Simulation summary

HSE06+D3 gives Cd4(SH)S3Cl in P2_1/m an E_f of -0.72 eV/atom.
PBEsol predicts that Sr4RhAg in C2/c has an E_f of -0.19 eV/atom.
r2SCAN predicts that Y2AgSi2 in P4/mbm has an E_f of -0.71 eV/atom.
r2SCAN+D3(BJ) gives Cs3WO3F3 in R3 an E_f of -2.77 eV/atom.
HSE06 predicts that BaAgPTe4 in I-4 has an E_f of -0.50 eV/atom.
r2SCAN predicts that a configurationally random alloy of LaRh0.5Pt0.5 in Cmcm has an E_f of -1.03 eV/atom.
r2SCAN gives Zr3PSe3 in P2_1/m an E_f of -1.59 eV/atom.
In the lab, TiF4 (Pnma) shows a formation enthalpy of -1649 kJ/mol, or -3.418 eV/atom (298 K, fluorine bomb calorimetry). r2SCAN+rVV10 gives titanium tetrafluoride (TiF4) in P-1 an E_f of -3.62 eV/atom.
MS2 gives vacancy-ordered double perovskite Cs2SnBr6 in Fm-3m an E_f of -1.34 eV/atom.
r2SCAN gives Pd2Te2Se in P2_1/m an E_f of -0.31 eV/atom.
r2SCAN predicts that Ca6MgIn5 in Cmmm has an E_f of -0.51 eV/atom.
As measured, MgTe (P63mc) has a formation enthalpy of -208 kJ/mol, or -1.08 eV/atom (powder, tabulated experimental enthalpy). r2SCAN predicts that wurtzite magnesium telluride has an E_f of -1.06 eV/atom.